Calculated properties

[r²SCAN] NaB₂F₇ (C2): formation energy per atom = -3.11 eV/atom
[GGA-PBE] scandium oxide (C2/m): volume = 13.2 Å³ per atom [lab value: Sc2O3 (Ia-3): volume 11.96 Å³/atom (diffraction)]
[GGA-PBE] cesium cobalt iodide (Cs₃CoI₅) (I4/mcm): volume = 50.1 Å³ per atom [lab value: Cs3CoI5 (Pnma): volume 47.30 Å³/atom (diffraction)]
[r2SCAN+rVV10] rubidium sulfide (Rb₄S₃) (Pmmm): mass per unit volume = 2.64 g/cc, ΔE vs. competing phases = 87 meV/atom, cohesive energy of the solid = 2.86 eV/atom
[LDA (VWN)] CdCl2-type CdBr2 (R-3m), -1.2% biaxial strain in the (0001) plane: calculated Eg^dir = 2.610 eV [lab value: unstrained CdBr2 (R-3m): band gap 4.47 eV]
[HSE] potassium lithium uranium oxide (K₂Li₄UO₆) (P-3m1): calculated smallest direct band-gap energy Eg,dir = 4.20 eV
[GGA-PBEsol] Na4AlGe (P4/nmm): volume = 28.8 Å³ per atom
[r²SCAN] Rb₂Mg₂HF₅ (P4/mmm): net magnetic moment μ = 0.00 μB/atom
[WC] NaN3 (R-3m): hole effective mass (harmonic mean over directions) = 2.277 m₀
[r2SCAN+rVV10] lithium palladium iodide (Li₂PdI₆) (P-31m): mass per unit volume = 5.03 g/cc, ΔE vs. competing phases = 19 meV/atom, cohesive energy of the solid = 2.50 eV/atom
[GGA-PBEsol] tetragonal BaO2 (I4/mmm), at 2.5 GPa: hole effective mass (harmonic mean over directions) = 2.632 m₀
[r²SCAN] Cs3LiSn4 (Cmcm): mass per unit volume = 3.80 g/cc, ΔE vs. competing phases = 55 meV/atom, cohesive energy of the solid = 2.45 eV/atom
[HSE] yttrium sulfide (R-3c): calculated band gap Eg = 3.43 eV [lab value: Y2S3 (monoclinic, P21/m): band gap 2.58 eV]
[r2SCAN+U] silver nickel palladium fluoride (Ag₄NiPd₃F₁₂) (R3): maximum local magnetic moment = 1.71 Bohr magnetons, saturation magnetization = 0.00 T, min(E_non-FM) − EFM = -150.7 meV per magnetic atom
[a learned potential, harmonic, on a structure that the potential relaxed and DFT didn't] disodium cyanamide (I4/mmm): wavenumber of the lowest-lying q = 0 optical phonon computed with an ML potential (negative for an unstable mode) = 138 cm⁻¹, ML-potential frequency of the top Gamma-point phonon excluding the LO shift = 1971 cm⁻¹, MLIP-predicted frequency of the softest cell-doubling mode (negative for an unstable mode) = 26 cm⁻¹, imaginary soft-mode frequency from an ML potential (most negative value, 0 if none) = 0 cm⁻¹, maximum phonon frequency (machine-learning potential) = 2156 cm⁻¹, ⟨ωph⟩ (ML potential) = 458 cm⁻¹
[GGA-PBEsol] FeSb2 (Pnnm), (001) surface, 7.8 Å film (remark: doubtful): workfunction = 4.36 eV
[GGA-PBE] zirconium cobalt boride (ZrCo₂B) (R-3m): formation energy per atom = -0.25 eV/atom
[PBE with spin-orbit coupling, by independent particles and with the shift to HSE06's gap, at 589 nm] α-lead fluoride (Pnma), gap: HSE06, wavelength: 589, thickness: 500: refractive index n at 589 nm with SOC (below the direct band gap) = 1.98, SOC-included birefringence at 589 nm (if the photon energy is less than the direct gap) = 0.021
[r2SCAN+rVV10] cesium silver bromide (CsAgBr₂) (Cmcm): mass per unit volume = 5.04 g/cc, ΔE vs. competing phases = -6 meV/atom, cohesive energy of the solid = 2.98 eV/atom
[AM05] HfSnS4 (I-4): hole effective mass (harmonic mean over directions) = 1.156 m₀
[r²SCAN] silver fluoride (I-4m2): volume = 14.7 Å³ per atom [lab value: AgF (Fm-3m): volume 14.89 Å³/atom (diffraction)]
[HSE] α-silver gallium oxide: net magnetic moment μ = 0.00 μB/atom
[r²SCAN] SrZn2Sb2 (P-3m1), +1.5% biaxial strain in the (0001) plane (remark: doubtful): DOS within ~0.2 eV of EF = 0.030 states/eV per atom
[r2SCAN+rVV10] InGa2Se2S (P1): mass per unit volume = 4.89 g/cc, ΔE vs. competing phases = 18 meV/atom, cohesive energy of the solid = 3.55 eV/atom